{"formula": "Ti₃N₄", "sg": "P2/c, #13", "xc": "DFT (r2SCAN)", "volume [Å3/atom]": 11}
{"formula": "antiperovskite Ti₃InN", "xc": "DFT-PBEsol", "volume [Å3/atom]": 14}
{"formula": "Mg4SnSeTe4", "sg": "R3m", "xc": "DFT-PBEsol", "volume [Å3/atom]": 26}
{"formula": "K₂CoO₃", "sg": "C2/m, #12", "xc": "r2SCAN+rVV10", "volume [Å3/atom]": 17}
{"formula": "LiLu2NbO6", "sg": "Pmn21", "case": "no spin", "xc": "DFT (r2SCAN)", "volume [Å3/atom]": 13}
{"formula": "rocksalt LaP", "case": "at 8 GPa", "xc": "MACE-MPA-0 (machine-learned potential)", "volume [Å3/atom]": 25, "experimental value": "LaP (Fm-3m) at ambient pressure: volume 27.18 Å³/atom (diffraction)"}
{"formula": "B2 ScAg", "sg": "Pm3̄m, #221", "xc": "DFT (r2SCAN)", "volume [Å3/atom]": 20, "experimental value": "volume 19.86 Å³/atom (diffraction)"}
{"formula": "LaYCF", "sg": "P3m1, #156", "case": "3 + 3 superlattice", "xc": "PET-MAD-S 1.6 (machine-learned potential)", "volume [Å3/atom]": 18}
{"formula": "Sr₅La₂O₄F₈", "sg": "P1̄, #2", "case": "no spin", "xc": "r2SCAN+rVV10", "volume [Å3/atom]": 18}
{"formula": "ordered AlP₀.₅Sb₀.₅", "sg": "P4̄m2, #115", "case": "+1.5% uniaxial strain along [001]", "xc": "DFT-PBEsol", "volume [Å3/atom]": 25}
{"formula": "Si₅Te₈I₂Br₂", "sg": "P1, #1", "xc": "r2SCAN+D4", "volume [Å3/atom]": 37}
{"formula": "Li₃SrCo₂P₃", "sg": "P4mm, #99", "xc": "DFT (r2SCAN)", "volume [Å3/atom]": 15}
{"formula": "RbCuF₃", "sg": "C222₁, #20", "xc": "DFT (r2SCAN)", "volume [Å3/atom]": 15}
{"formula": "AgNi₂Sn", "sg": "Fm3̄m, #225", "xc": "vdW-DF-cx", "volume [Å3/atom]": 15}
{"formula": "BaCdTe₂", "sg": "I4/mcm, #140", "xc": "hybrid DFT (HSE06)", "volume [Å3/atom]": 34}
{"formula": "LiNbRu2", "sg": "Fm-3m", "xc": "DFT (r2SCAN)", "volume [Å3/atom]": 14}